First-principles data

trigonal CaZn2P2 (space group P-3m1), under 20 GPa by PBEsol => frequency of the lowest Γ-point optical mode (negative values denote imaginary frequencies) 112.4 1/cm, lattice thermal conductivity at 300 K, averaged over x, y and z 13.60 W/mK, κph(300 K) perpendicular to the c axis 15.26 W/mK, c-axis phonon thermal conductivity κph at T = 300 K 10.29 W/mK, direction-averaged lattice contribution to the thermal conductivity at 300 K with every element isotopically pure 14.20 W/mK; vs lab value: CaZn2P2 (P-3m1) at ambient pressure: thermal conductivity = 3.3 W/(m K) (295 K, experimental lattice thermal conductivity)
cubic UPt4Hg (space group F-43m) by PBE => net magnetic moment μ 0.00 μ_B/atom
tetragonal Cs2AgHgCl6 (space group I4/mmm) by r²SCAN+rVV10 => volumetric mass density 4.51 g/cm³, energy relative to the most stable decomposition products 9 meV/atom, atomization energy per atom 2.78 eV atom⁻¹
trigonal Li2Be3SiN4 (space group P-3m1) by r2SCAN => cell volume per atom 7.8 Å³ per atom
tetragonal ZrTa2C3 (space group I4/mmm) by r2SCAN => ρλ figure of merit for c-axis transport 8.721 10⁻¹⁶ Ω m²
trigonal In2Ga2SSe3 (space group P3m1), Pd on the In site (next to 1 Ga and 3 Se), substitution level 1/8 by PBE (remark: doubtful: it includes the strain energy of another functional's geometry) => substitution energy 1.72 eV
orthorhombic CaAuGa (space group Pnma) by r2SCAN => volumetric mass density 8.01 g/cm³, atomization energy per atom 3.55 eV atom⁻¹, Fermi-level density of states 0.41 per eV per atom
bcc Cr by LDA => bulk modulus 300 GPa; vs lab value: bulk modulus = 162 GPa (bcc, polycrystal)
orthorhombic YAlS3 (space group Imma) by WC => orientationally averaged effective hole mass (harmonic average) 0.598 m_e
defect chalcopyrite CdIn2Se4 (space group I-4) by PET-OMAD-S (machine-learned potential) => cell volume per atom 28.2 Å³ per atom
tetragonal TlLa5Te8 (space group I-4) by r2SCAN => effective hole mass mh* along the direction of largest mass 11.635 m_e, vertical energy spacing from the valence band edge to the next band below 0.56 eV, n-type Nv*K* 0.8
tetragonal Ti2Pt2GeSi (space group P-4m2), +6.75% shear, axes [001] and [110] by PBEsol => frequency of the lowest Γ-point optical mode (negative values denote imaginary frequencies) 109.9 1/cm, lattice thermal conductivity at 300 K, averaged over x, y and z 23.02 W/mK, κph(300 K) perpendicular to the c axis 23.24 W/mK, c-axis phonon thermal conductivity κph at T = 300 K 22.56 W/mK, direction-averaged lattice contribution to the thermal conductivity at 300 K with every element isotopically pure 23.56 W/mK
K2Fe(CO3)2 (space group C2/m) by r²SCAN+U => max. atomic moment 3.51 Bohr magnetons, saturation magnetic polarisation Js 0.00 T, energetic preference for ferromagnetism over the lowest-lying alternative ordering -9 meV per magnetic atom
tetragonal NaMnCrTe2 (space group P-4m2) by r2SCAN => cell volume per atom 30.0 Å³ per atom
antifluorite Li2Se (space group Fm-3m) by r2SCAN => electron band mass 0.38 m_e
rhombohedral AlInB2O6 (space group R-3) by PBEsol => static dielectric constant ε0 9.2
O3-NaCoO2 (space group R-3m) by PBEsol => cell volume per atom 9.3 Å³ per atom
−1.5% strained Pt3Au/Os(0001) surface at 10000 Pa and 25 °C by RPBE => minimum exchange energy with the second layer 1.69 eV, activation barrier for the O + H reaction 0.80 eV, E_act for OH + H 0.32 eV
cubic CsMnCrBr6 (space group F-43m) by r²SCAN+U+rVV10, averaged at 300 K => direction-averaged hole mass 1.43 m_e
orthorhombic CrO3 (space group Ama2) by r2SCAN => volumetric mass density 2.82 g/cm³, atomization energy per atom 4.64 eV atom⁻¹; vs lab value: density = 2.81 g/cm³ (orthorhombic), cohesive energy = 1733.6 kJ/mol (298 K)
orthorhombic VWSi4 (space group Cmmm) by r2SCAN => longitudinal acoustic velocity (polycrystalline average) 7.766 km s⁻¹, transverse sound velocity vt of the polycrystalline aggregate 4.889 km s⁻¹, ΘD (elastic) 680.8 K
triclinic MnF4 (space group P-1) by r²SCAN+U => formation enthalpy -2.31 eV atom⁻¹; vs lab value: MnF4 (phase not stated): formation enthalpy = -1108 kJ/mol (298 K)
Zr3Te2 (space group I4/mmm) by r²SCAN+rVV10 => mean absorption cross section per unit volume of a small sphere in water at wavelengths from 700 to 1350 nm 6.2 μm² per μm³, mean absorption cross section per unit volume of a small sphere in water at wavelengths from 400 to 700 nm 10.3 μm² per μm³
rhombohedral YOF, under 10 GPa by SevenNet-0 (machine-learned potential) (remark: without LO-TO splitting) => maximum zone-center phonon frequency (no LO-TO splitting) 480 1/cm
cubic Ni3Si (space group Pm-3m) by r2SCAN (remark: doubtful) => dimensionless electron–phonon coupling λel-ph 0.125, electron mean free path at 300 K 9.299 nm
trigonal Li2B3N3I2 (space group P321) by rev-vdW-DF2 => formation enthalpy -1.28 eV atom⁻¹
tetragonal Co8Ge (space group I4/mmm) by r2SCAN => volumetric mass density 9.02 g/cm³, atomization energy per atom 4.61 eV atom⁻¹, Fermi-level density of states 0.64 per eV per atom
AlB2-type ZrB2 by r2SCAN => volumetric mass density 6.07 g/cm³, atomization energy per atom 7.09 eV atom⁻¹, Fermi-level density of states 0.09 per eV per atom; vs lab value: density = 6.09 g/cm³ (X-ray density), cohesive energy = 7.11 eV per atom (hexagonal, atomization energy from thermochemical data at 298 K)
orthorhombic SrMgF4 (space group Cmcm) by r²SCAN, of the electrons alone, at long wavelengths => index of refraction (n) 1.444, n_max − n_min 0.026
orthorhombic Cs3Au3Sb2 (space group Cmce) by r2SCAN => cell volume per atom 40.2 Å³ per atom
cubic LiTiPd2 (space group Fm-3m), wavelength: 633, thickness: 10 by PBEsol, for the best-conducting or the mean polarisation (remark: above a zero of ε1 at 1.49 eV that is too damped to count) => lowest plasmon resonance energy (max-conductivity or avg. polarization) 9.27 eV
cubic CoP3 (space group Im-3) by HSE06 => volumetric mass density 4.50 g/cm³; vs lab value: density = 4.41 g/cm³ (skutterudite, 298 K, X-ray density)